DFT results

TiCu$_2$ (space group Cmcm, #63) (for T = 300 K) was studied in r2SCAN meta-GGA, where its phonon frequency at which cumulative κ$_{lat}$ reaches 50% of the total equals 98 1/cm and its phonon frequency at which cumulative κ$_{lat}$ reaches 90% of the total equals 180 1/cm.

IrNb on amorphous HfO2 was studied in r2SCAN meta-GGA (remark: a learned potential made the glass; this method failed a lab check: effective work function on HfO₂), where its effective gate work function φ$_m$,eff equals 3.98 eV.

Cu$_2$CdSnSeTe$_3$ (space group Cm, #8) (-3% [010] uniaxial strain) was studied in MACE-MPA-0 (machine-learned potential) (remark: without LO-TO splitting), where its highest phonon wavenumber at q = 0 (without LO–TO splitting) equals 186 1/cm.

yttrium gallium garnet (Y$_3$Ga$_5$O$_{12}$) was studied in HSE06 hybrid DFT, where its computed E$_g$ (direct) equals 5.35 eV and its computed E$_g$ (with SOC) equals 5.34 eV. Measurements on it find a band gap of 6.6 eV (garnet, 298 K) and an optical gap of 5.93 eV (8 K, host exciton peak).

Within HSE06 hybrid DFT, SrMg$_2$(AsO$_4$)$_2$ (space group P$\bar{1}$, #2) is found to have a computed E$_g$ (direct) of 5.67 eV and a computed E$_g$ (with SOC) of 5.66 eV.

an I$\bar{4}$2d ZnSiAs$_2$(110)/P2$_1$/c LaTaO$_4$(100) junction was studied in r2SCAN+rVV10 with HSE06 band edges, where its valence band offset of ZnSiAs$_2$ with respect to LaTaO$_4$ equals 3.74 eV and its conduction band offset of ZnSiAs$_2$ with respect to LaTaO$_4$ equals 0.43 eV.

TiIrRuCu (space group Pmmm, #47) was studied in r2SCAN meta-GGA, where its DOS within ~0.2 eV of E$_F$ equals 0.950 states/eV per atom, its average v$_F$ equals 3.250 10⁵ m/s, its isotropically averaged Drude plasma energy equals 5.323 eV and its ρ$_{0λ}$ averaged over transport directions equals 7.853 10⁻¹⁶ Ω m².

Within HSE06 hybrid DFT, the (010) surface of Rb$_2$Au$_2$SeTe (space group Amm2, #38) (t$_{film}$ = 7.0 Å) (remark: doubtful: the cells may differ in a second way, such as a distortion that only some of them made, so their differences needn't come from the stated change) is found to have an E$_{vac}$ − E$_{CBM}$ of 2.43 eV.